First-principles data

According to PBE+D3(BJ), a sheet of HfSSe [P63mc] (1 layer) has a cleaving energy of 0.39 J/m².
At the r2SCAN+rVV10 level, BeCuF4 [Pnma] (remark: the magnetic order is undecided) shows a net magnetic moment μ of 0.00 μ_B/atom.
At the DFT (PBE) level, NiCsCl3 [Pm-3m] shows a density of 4.07 g/cm^3, a formation energy with respect to competing phases of 101 meV per atom and a cohesive energy (E_coh) of 3.11 eV/atom.
At the DFT-LDA level, V2ZrHfN4 [P4/mmm] shows a DOS within ~0.2 eV of E_F of 0.748 states/eV per atom and a maximum atom-resolved spin moment of 0.000 μ_B.
According to PET-OMAD-S (machine-learned potential), TiWHfC3 [P3m1] has a B_0 of 276 GPa.
According to r2SCAN meta-GGA, Zn3Sb4O6F6 [I-43m] has a density of 5.45 g/cm^3, a formation energy with respect to competing phases of -12 meV per atom and a cohesive energy (E_coh) of 3.92 eV/atom.
At the PET-MAD-S 1.6 (machine-learned potential) level, AlTi3Ge [Pm-3m] shows a formation energy per atom of 0.21 eV/atom.
At the self-consistent phonons (a learned potential corrected by r2SCAN, on DFT's structure as the potential relaxed it when warm) level, ScCuSn [P63mc] (temperature: 300) shows a lowest static mode wavenumber in the superlattice at 300 K from SCPH using an r2SCAN-corrected machine-learned force field of 37 cm^-1, a static ω of the softest cell-doubling phonon (T = 300 K, SCPH, r²SCAN-corrected ML potential) of 68 cm^-1, a static-limit frequency of the softest q = 0 optical phonon at 300 K from SCPH with a machine-learned force field corrected to r²SCAN of 96 cm^-1, a SCPH anharmonicity parameter σ at T = 300 K with an interatomic potential corrected to the r2SCAN level of 0.19, a SCPH atomic volume at 300 K using an r2SCAN-corrected potential of 19.29 Å3/atom and a F_vib(300 K, SCPH, r2SCAN-corrected MLIP) of -23.4 meV per atom.
According to r2SCAN meta-GGA, Zr2RuSi [P63/mmc] has a wavenumber of the lowest-lying optical phonon at the Brillouin zone centre (negative if imaginary) of 65.57 cm^-1.
At the PET-OMAD-S (machine-learned potential) level, NaCl-type NaBr (under 2 GPa) shows a Voigt–Reuss–Hill shear modulus of 15.13 GPa, a Hill-averaged Young's modulus of 38.96 GPa, a C11 of 66.81 GPa, a C12 of 12.37 GPa, a C44 of 9.99 GPa and a Poisson's ratio (Hill) of 0.287. In experiments on NaBr (Fm-3m) at ambient pressure, the Young's modulus is 30 GPa (polycrystal, 298 K) and the C11 is 40.2 GPa (single crystal, 298 K). In experiments on NaBr (cubic, Fm-3m) at ambient pressure, the shear modulus is 11 GPa (293 K, polycrystal average from single-crystal data) and the C44 is 9.98 GPa (single crystal, 300 K). In experiments on NaBr (rock salt, Fm-3m) at ambient pressure, the Poisson's ratio is 0.254 (300 K, Hill average of single-crystal elastic constants, ultrasonic pulse). In experiments on NaBr (rock-salt, Fm-3m) at ambient pressure, the C12 is 9.7 GPa (single crystal, 293 K).
According to DFT-LDA, pyrite-type SiP2 [Pa-3] has an average volume per atom of 15.2 Å3/atom. When it is measured, the volume is 15.28 Å³/atom (diffraction).
According to r2SCAN+rVV10, BiMgNa [Pnma] has an average volume per atom of 27.5 Å3/atom.